## orthorhombic F6FeMg (space group Cmmm, No. 65)
r2SCAN+U results
theoretical direct gap E_g^dir: 0.16 eV

## monoclinic Li3O6SbZn2 (space group C2/m, No. 12)
hybrid DFT (HSE06) results
theoretical direct gap E_g^dir: 4.72 eV

## monoclinic AcBr4I2La (space group Pm, No. 6)
hybrid DFT (HSE06) results
theoretical direct gap E_g^dir: 4.17 eV

## KTl2GaF6 (space group R-3)
hybrid DFT (HSE06) results
theoretical direct gap E_g^dir: 5.80 eV

## monoclinic palladium(II) selenate (space group C2/c, No. 15)
hybrid DFT (HSE06) results
theoretical direct gap E_g^dir: 3.46 eV

## rhombohedral N3TaTh (space group R-3c, No. 167)
DFT (r2SCAN) results
theoretical direct gap E_g^dir: 1.10 eV

## tetragonal lanthanum oxide iodide (space group P4/nmm, No. 129)
hybrid DFT (HSE06) results
theoretical direct gap E_g^dir: 4.59 eV
measured: band gap = 4.82 eV (powder, diffuse reflectance)

## rhombohedral Br3ClLi4 (space group R-3m, No. 166)
hybrid DFT (HSE06) results
theoretical direct gap E_g^dir: 6.35 eV

## orthorhombic chromium monoselenide (space group Cccm, No. 66)
hybrid DFT (HSE06) results
theoretical direct gap E_g^dir: 2.43 eV

## cubic arsenic anhydride (space group I2_13, No. 199)
r2SCAN+U results
theoretical direct gap E_g^dir: 3.54 eV

## ilmenite-type MnNiO3
hybrid DFT (HSE06) results
theoretical direct gap E_g^dir: 3.42 eV
measured: MnNiO3 (rhombohedral, R-3): band gap = 2.2 eV (nanostructure, UV-visible absorption)

## orthorhombic Bi3BrO3S (space group Pmn2_1, No. 31)
hybrid DFT (HSE06) results
theoretical direct gap E_g^dir: 2.26 eV

## tetragonal lithium tetrathioantimonate (space group I-42m, No. 121)
hybrid DFT (HSE06) results
theoretical direct gap E_g^dir: 3.44 eV
ρ_calc: 2.58 g/cm3
formation energy ΔE_cp relative to the most competing phases: 5 meV per atom

## Lu2O2ICl (space group P4mm)
hybrid DFT (HSE06) results
theoretical direct gap E_g^dir: 4.48 eV

## SrU2O7 (space group R-3m)
hybrid DFT (HSE06) results
theoretical direct gap E_g^dir: 3.50 eV

## orthorhombic manganese metagermanate (space group Pnma, No. 62)
r2SCAN+U results
theoretical direct gap E_g^dir: 2.12 eV

## orthorhombic AuBrTe2 (space group Cmcm, No. 63)
hybrid DFT (HSE06) results
theoretical direct gap E_g^dir: 0.98 eV

## CsInSn2Te6 (space group P1)
hybrid DFT (HSE06) results
theoretical direct gap E_g^dir: 1.82 eV

## Tl2BaF8 (space group C2/m)
hybrid DFT (HSE06) results
theoretical direct gap E_g^dir: 4.21 eV

## cubic Ca2HeSi (space group Fm-3m, No. 225)
hybrid DFT (HSE06) results
theoretical direct gap E_g^dir: 2.43 eV
ρ_calc: 1.95 g/cm3

## monoclinic AgAlS4Si (space group Pc, No. 7)
hybrid DFT (HSE06) results
theoretical direct gap E_g^dir: 4.18 eV

## monoclinic CuK3Mo2O8 (space group P2_1/c, No. 14)
hybrid DFT (HSE06) results
theoretical direct gap E_g^dir: 3.29 eV

## cubic Ba3Mg3Sb4 (space group I-43d, No. 220)
hybrid DFT (HSE06) results
theoretical direct gap E_g^dir: 0.89 eV

## cubic CaF6Li2Pb (space group Fm-3m, No. 225)
hybrid DFT (HSE06) results
theoretical direct gap E_g^dir: 6.54 eV
theoretical E_g^SOC: 5.79 eV
ρ_calc: 5.62 g/cm3
formation energy ΔE_cp relative to the most competing phases: 128 meV per atom

## cubic IrPS (space group P2_13, No. 198)
hybrid DFT (HSE06) results
theoretical direct gap E_g^dir: 3.18 eV

## Sn(NH3)Br2 (space group Cm)
hybrid DFT (HSE06) results
theoretical direct gap E_g^dir: 3.47 eV

## monoclinic CaGeO5Zr (space group C2/c, No. 15)
DFT-PBE results
theoretical direct gap E_g^dir: 3.73 eV

## tetragonal Cu2GeO4 (space group P4/nmm, No. 129)
DFT (r2SCAN) results
theoretical direct gap E_g^dir: 1.42 eV

## monoclinic AlN2P (space group Cc, No. 9)
hybrid DFT (HSE06) results
theoretical direct gap E_g^dir: 3.79 eV
ρ_calc: 2.76 g/cm3

## triclinic HfMoO7Se (space group P1, No. 1)
hybrid DFT (HSE06) results
theoretical direct gap E_g^dir: 5.16 eV

## tetragonal CsCuMgSe2 (space group I-4m2, No. 119)
hybrid DFT (HSE06) results
theoretical direct gap E_g^dir: 2.62 eV
ρ_calc: 4.69 g/cm3

## Na2TcF6 (space group P42/mnm)
hybrid DFT (HSE06) results
theoretical direct gap E_g^dir: 5.79 eV